Crystal	Space group	System	experimental value	Theory	Remark	Result
Cd2 S4 Si1	I-42m	-	-	HSE06	-	computed smallest valence-to-conduction band separation at the same k-point 3.71 eV
NiAu2(NH3)2(CN)4	C2/c	-	-	r²SCAN+rVV10 shifted to the HSE06 gap	-	computed onset–gap separation (E_onset − E_gap) 0.00 eV; threshold energy for direct absorption of 10 per micrometer 2.28 eV; absorption coefficient at 589 nm from direct transitions 0.00 per μm; theoretical maximum power conversion efficiency of a 0.5 μm thick solar cell from direct absorption 18.5 %
dittmarite-type NH4CoPO4·H2O	-	(010) surface, top layer 2 H, then N, 2 H and O, from the bulk band edges	-	HSE06	-	E_vac − E_VBM 3.94 eV
C16H18Cu3N2O18P4	P-1	-	-	r²SCAN+rVV10	-	rigidity modulus 14.8 GPa; Young's modulus (Y) 38.1 GPa; Poisson's ratio ν 0.29; crystallographic density Dx 2.36 g cm⁻³; incompressibility K 21.5 GPa; universal anisotropic index 7.0
P-3m1 PtSe2(0001) on P-4m2 InGaAs2(100) [zincblende (110)]	-	-	-	r²SCAN+rVV10 with HSE06 band edges	this method failed a lab check: a barrier's change between two metals on one substrate	electron barrier height 0.34 eV; hole barrier height 0.22 eV
FeB-type MnB	Pnma	-	density = 6.2 g/cm³ (288 K), a = 5.58, b = 2.98, c = 4.15 Å (room-temperature XRD, on the paper's own axes)	PBEsol	-	crystallographic density Dx 6.639 g cm⁻³; average nearest-neighbor distance ⟨dNN⟩ 1.995 Å; unit cell dimension a 4.608 Å; unit-cell parameter b 2.548 Å; c-axis lattice parameter 5.602 Å; average nearest-neighbor distance at the 8-coordinate B site 2.077 Å
As1 Cl12 La7	R-3	-	-	r²SCAN+rVV10	-	magnetic moment 0.01 μB per atom
rubidium silver beryllium fluoride RbAg2Be2F7	R32	-	-	r2SCAN	-	electron effective mass m* 0.92 m₀
gold indium germanide Au5In2Ge	P1	-	-	r2SCAN	-	unscreened Drude plasma frequency ħω_p 5.34 eV; smallest principal Drude plasma energy ħω_p 5.09 eV; lowest volume plasmon energy Ep 10.96 eV; localised surface plasmon Q factor (−ε1/ε2) for 633 nm light 1.2; solar absorptance αs (opaque) 22 %; T_vis of a 10 nm film 20 %
Cs5RbCl6	C2/m	-	-	r²SCAN+rVV10	-	electron effective mass for density of states calculations 0.42 m₀; Nc at 300 K 6.8e+18 cm⁻³; energy separation between the two lowest conduction bands 1.09 eV; effective hole mass 5.8 m₀; hole density-of-states effective mass 24 m₀; Nv at 300 K 3e+21 cm⁻³
KBH4	P42/nmc	(001) surface, ending in 2 H over KB	-	r2SCAN	-	shift of the outer H atoms toward the vacuum, relative to the slab midplane 0.01 Å
LuNiOsSi2	I-4m2	-	-	r2SCAN	-	absorptive part of the interband relative permittivity at 3 eV 10; absorptive part of the interband relative permittivity at 5 eV 8.7